According to PBEsol with the coupling to phonons, MS2-LiB (P63/mmc) has a Sommerfeld coefficient of 1.11 mJ/(mol K²).
At the r²SCAN+U level, Cr2OsO6 (P42/mnm) shows a density of 7.11 g/cm³.
According to PBE+D3(BJ), a sheet of TiSeTe (P3m1) (1 layer) has a cleavage energy of 0.6 J/m^2.
According to vdW-DF2, alpha-rhombohedral B (-2% biaxial strain in the (0001) plane) has a hole effective mass m_h* harmonically averaged over directions of 0.279 mₑ. In experiments on unstrained B (β-rhombohedral, R-3m), the hole mass is 1.8 m_e.
According to PET-OMAD-S (machine-learned potential), antifluorite Mg2Sn has an incompressibility of 45 GPa. As measured, it has a bulk modulus of 41.3 GPa (single crystal, from measured single-crystal elastic constants).
At the vdW-DF-cx level, a 2D form of LaI3 (R-3) (2 layers) shows a cleavage energy of 0.2 J/m^2.
According to r²SCAN, rocksalt TlI has an incompressibility of 16 GPa. Measurements on TlI (Cmcm) find a bulk modulus of 17.1 GPa.
According to r²SCAN, Ru2IrP2 (P-3m1) has a mean atomic volume of 14 A^3/atom.